Sc₂ZrAgO [#123] by DFT (r2SCAN) => states at the Fermi level 0.41 per eV per atom
C₆H₅BrN₂ [#14] by DFT (r2SCAN) => r2SCAN gap without the coupling 1.90 eV
CdHg4Se3Te2 [Imm2], +1.6% biaxial strain in the (001) plane, other dimensions held by SOGGA => lowest optical phonon at the zone centre (negative if imaginary) 20.15 cm⁻¹
Ag₂Ga₂SeS₃ [#5], V_S, Wyckoff site 4c, atomic coordinates 0.25, 0.23, 0.29 by r2SCAN with HSE06 band edges => zero phonon line (hole capture at charge -1) 1.64 eV, relaxation energy (hole capture at charge -1) 0.26 eV, mean phonon energy (hole capture at charge -1) 24 meV, lower bound on the Huang Rhys factor (hole capture at charge -1) 10.8, classical barrier to nonradiative capture (hole capture at charge -1) 1.79 eV, emission peak if radiative (hole capture at charge -1) 1.37 eV
Mg₅Pd₃ [#189] by DFT (r2SCAN) => absorption of a small sphere in water (400 to 700 nm) 20 μm²/μm³, absorption of a small sphere in water (700 to 1350 nm) 5.5 μm²/μm³
Bi₂WO₆ [#41] by hybrid DFT (HSE06) => formation energy -1.65 eV/atom [measured: Bi2WO6 (Pca21): formation enthalpy = -1441 kJ/mol (oxide-melt solution calorimetry)]
Ba3Nb2O7 [I4/mmm] by Boltzmann equation in r2SCAN => share of the lattice thermal conductivity that is tunnelling between modes at 300 K by the Boltzmann equation in r2SCAN 3.95 %, mean width of the phonons, as a share of their frequency, at 300 K by the Boltzmann equation in r2SCAN 1.65 %
Ga₇P₃AsSb₃ [#1], V_Ga[0] (site 2 of 7), 42-atom host supercell by DFT (r2SCAN) => mean outward shift of the defect site's first shell of neighbours -0.509 Å, largest shift of a host atom 2.134 Å
Cs₂Mg(SCN)₄·2H₂O [#15] by r2SCAN+rVV10 and r2SCAN => electron Frohlich coupling 5.17, electron polaron binding 164 meV, hole Frohlich coupling 17.3, mean longitudinal polar phonon 31 meV
SrAl₂GeO₆ [#15], at T = 600 K by DFT (r2SCAN) => lattice thermal conductivity (a) 1.6 W/(m K), lattice thermal conductivity (b) 1.4 W/(m K), lattice thermal conductivity (c) 2.3 W/(m K)
cubic InP [#216], B_P by r2SCAN+rVV10 with HSE06 band edges (remark: further charges may be stable) => zero phonon line (hole capture at charge -2) 0.77 eV, relaxation energy (hole capture at charge -2) 0.14 eV, mean phonon energy (hole capture at charge -2) 29 meV, lower bound on the Huang Rhys factor (hole capture at charge -2) 4.9, classical barrier to nonradiative capture (hole capture at charge -2) 0.70 eV, emission peak if radiative (hole capture at charge -2) 0.63 eV
BaMnAsO6 [P312] by r2SCAN+U => mean phonon frequency 365 cm-1, Debye temperature of the mean phonon frequency 699 K, widest phonon gap 40 cm-1, zero point energy 67.8 meV/atom, isochoric specific heat at 298 K 0.465 J/(g K)
Sr₄As₂ClBr [#1] by DFT (PBEsol) (remark: doubtful: it relaxed to a cell whose proportions differ from the given one's by over 8%) => formation energy -1.67 eV/atom
SrNiAuZn2 [Cmcm] by vdW-DF3-opt1 (remark: doubtful) => density of states within about 0.2 eV of the Fermi level 0.524 states/eV per atom
Al₄SiO₇ [#31] by DD-r2SCANH => calculated band gap 5.83 eV
C3H6KO7P [P212121], (100) surface, ending in KHO (out of KHO2) over HO, HO (out of HC2O), half a plane of O, P, 2 C (out of HC2O), O, H, O (out of KHO2) and H2C, from the bulk band edges by hybrid DFT (HSE06) => surface ionization energy 6.47 eV
FeCoPd₆ [#123], double counting: fixed, bands: r2scan, kelvin: 600 by r2SCAN+DMFT at 600 K with a fixed double counting, paramagnetic => paramagnet's gap by DMFT 0.0 eV, lasting local moment by DMFT 3.06 μB, largest instantaneous local moment along one axis by DMFT 3.17 μB
ScCdAg₂ [#99] by DFT (PBEsol) => resistivity at 300 K 21.5 μΩ cm
SrCaSn₂Te₄ [#10] by HSE06 with spin–orbit coupling => undoped Seebeck coefficient (best conducting, 900 K) -189 μV/K, undoped Seebeck coefficient (second, 900 K) -164 μV/K, undoped Seebeck coefficient (third, 900 K) 411 μV/K
Mo₃VS₆Se₂ [#187] by PBEsol+DMFT => largest lasting moment of a d shell in the paramagnet 0.605 μB, largest instantaneous moment of a d shell 1.892 μB
V₂SiTe₄ [#14] by r2SCAN+rVV10 => band centre from the valence band top (filled shells, Te 5p) -2.97 eV
YNi2Ge [P63/mmc] by DFT (r2SCAN) => interband ε2 (0.5 eV) 43, interband ε2 (0.75 eV) 16, interband ε2 (1 eV) 9.3, interband ε2 (1.25 eV) 8.7, interband ε2 (1.5 eV) 11, interband ε2 (2 eV) 11
Sc₂MgIr₄In [#123] by DFT (r2SCAN) => volume 16.1 Å³/atom
Zr₄IrGa [#124] by DFT (r2SCAN) => mean Bader basin volume (Zr) 18.6 Å³, mean Bader basin volume (Ir) 25.4 Å³, mean Bader basin volume (Ga) 23.3 Å³